Simulation summary

* La5SiTe4 in I4/m: r2SCAN+rVV10 unscreened Drude ħω_p 3.85 eV, lowest principal unscreened plasma frequency 3.71 eV, lowest plasmon energy 1.27 eV, transparency bandwidth above the plasmon resonance 0.00 eV, absorptance averaged over the solar spectrum in the opaque limit 62 %, visible transmittance T$_{vis}$ at a film thickness of 10 nm 58 %
* MgHf$_{3}$N in Cmcm, #63: r2SCAN modulus of rigidity (G) 78.3 GPa, tensile modulus 194 GPa, ν 0.24, crystal density 10.7 g cm⁻³, bulk modulus −V(∂P/∂V) 121 GPa, Ranganathan–Ostoja-Starzewski anisotropy index 0.16
* C$_{6}$H$_{24}$I$_{2}$N$_{4}$O$_{2}$ in P2$_{1}$/c, #14: r2SCAN+rVV10 hull distance 77 meV/atom, cohesion energy 3.80 eV atom⁻¹, crystal density 2.04 g cm⁻³, E$_{form}$ (SOC) -0.379 eV atom⁻¹
* La$_{2}$MnGaO$_{6}$ in P2$_{1}$/c, #14: r2SCAN+U magnetic moment 0.40 μB per atom
* VWP$_{2}$ in Pmc2$_{1}$, #26: r2SCAN 3d-projected electron count per V site in the occupied bands 4.0, DOS-weighted average of E − E$_{F}$ over occupied V 3d states -2.37 eV, 5d-projected electron count per W site in the occupied bands 5.2, DOS-weighted average of E − E$_{F}$ over occupied W 5d states -3.46 eV, 3p-projected electron count per P site in the occupied bands 3.6, DOS-weighted average of E − E$_{F}$ over occupied P 3p states -4.68 eV
* GaPSe$_{3}$S in P1, #1: r2SCAN+rVV10 C$_{44}$ 29.7 GPa, C$_{55}$ 31.1 GPa, C$_{66}$ 15.9 GPa, C$_{14}$ 1.6 GPa, C$_{15}$ -3.4 GPa, C$_{16}$ -0.8 GPa
* PaPuV2O8 in P1: r2SCAN+U ΔE$_{f}$ -3.18 eV atom⁻¹
* rutile-type SiO$_{2}$ (100) covered by Ir (001): r2SCAN+rVV10 (remark: this method failed a lab check: a work of adhesion's change between two substrates) work of separation W$_{sep}$ 0.40 J/m^2, work of adhesion (lesser of the work of separation and twice the metal surface energy) 0.40 J/m^2, angle of contact 153 deg
* Ta–Ti–Zr–Hf–O glass (13.1 at.% Ta, 8.4 at.% Ti, 6.5 at.% Zr, 3.1 at.% Hf and 68.8 at.% O): r2SCAN+rVV10 (remark: a learned potential made the glass) harmonic lattice specific heat C$_{V}$ at 100 K 0.147 J/g·K, harmonic lattice specific heat C$_{V}$ at 150 K 0.224 J/g·K, harmonic lattice specific heat C$_{V}$ at 200 K 0.285 J/g·K, harmonic lattice specific heat C$_{V}$ at 250 K 0.331 J/g·K, harmonic lattice specific heat C$_{V}$ at room temperature 0.366 J/g·K, harmonic lattice specific heat C$_{V}$ at 400 K 0.411 J/g·K
* Ca$_{3}$SiO in Imma, #74, +2% uniaxial strain along [100]: mBJ theoretical smallest direct gap 0.422 eV [measured: unstrained Ca3SiO (Imma): band gap 0.87 eV (powder, diffuse reflectance)]
* Ba$_{3}$GeO$_{5}$ in R3m, #160: r2SCAN shifted to the HSE06 gap photon energy at which the direct absorption coefficient reaches 1 μm⁻¹ 4.38 eV, theoretical absorption onset energy minus bandgap 0.28 eV, photon energy at which the direct absorption coefficient reaches 10 μm⁻¹ 5.77 eV, direct absorption coefficient at 589 nm 0.00 per μm, ideal PCE at 0.5 μm absorber thickness (direct transitions only) 0.0 %
* 6R-TaSe$_{2}$, Ta-site Mn (Mn$_{Ta}$) (site 2 of 2), 1 in 8: r2SCAN+rVV10 ΔE$_{sub}$ 1.20 eV
* K$_{2}$LiPS$_{4}$ in Fddd, #70: r2SCAN+rVV10 hull distance 55 meV/atom, cohesion energy 3.53 eV atom⁻¹, crystal density 2.01 g cm⁻³
* Ti$_{4}$AuGeN$_{2}$ in P$\bar{6}$m2, #187: r2SCAN interband contribution to ε$_{2}$ at 3 eV 12, interband contribution to ε$_{2}$ at 5 eV 9.1
* KCmO$_{2}$ in R$\bar{3}$m, #166: r2SCAN density of states effective mass for electrons 0.41 m_0, effective conduction band density of states (300 K) 6.6e+18 cm⁻³, gap to the next-higher conduction band in the same spin channel 0.15 eV, hole effective mass 9.0 m_0, hole DOS effective mass 11 m_0, N$_{v}$ at room temperature 9.7e+20 cm⁻³
* Cs$_{2}$SiP$_{2}$ in Ibam, #72, hole carriers: HSE06+SOC absolute Seebeck coefficient S(T = 300 K) at doping level N = 1e+18 cm⁻³ 491 uV/K, absolute Seebeck coefficient S(T = 300 K) at doping level N = 1e+19 cm⁻³ 296 uV/K, absolute Seebeck coefficient S(T = 300 K) at doping level N = 1e+20 cm⁻³ 126 uV/K, absolute Seebeck coefficient S(T = 300 K) at doping level N = 1e+21 cm⁻³ 45 uV/K
* CrMnZn in Imm2, #44: r2SCAN average volume per atom 14.2 A^3/atom
* AgTe$_{2}$ in Pa$\bar{3}$, #205, (210)-oriented surface: r2SCAN+rVV10 work function 5.07 eV
* Mg$_{3}$Y$_{2}$Co$_{2}$ in C2/m, #12: r2SCAN DOS near E$_{F}$ (about ±0.2 eV) 0.684 states/eV per atom
* Ag2CuZn3 in Cmmm, (010) surface, 19.0 Å film: PBEsol work function 4.72 eV
* HfCo$_{4}$Ag in F$\bar{4}$3m, #216, neutral N in an interstitial position (N$_{i}$), 24-atom cell: optB88-vdW DOS near E$_{F}$ (about ±0.4 eV) 1.209 states/eV per atom, spin polarization around the Fermi energy -48.10 %, cell spin magnetic moment 14.34 Bohr magnetons, largest single-site spin moment (m$_{max}$) 1.222 Bohr magnetons
* Sr$_{4}$ZnSn$_{8}$ in Pmm2, #25: r2SCAN average volume per atom 31.3 A^3/atom
* Ag$_{3}$AsO$_{4}$ in C2/c, #15: r2SCAN hull distance 0.0 meV/atom, cohesion energy 3.61 eV atom⁻¹, crystal density 6.54 g cm⁻³ [measured: Ag3AsO4 (P-43n): density 6.657 g/cm³ (298 K)]
* ordered PdGa$_{0.75}$Al$_{0.25}$ in R3, #146: r2SCAN interband ε$_{2}$ averaged over 800–2500 nm 31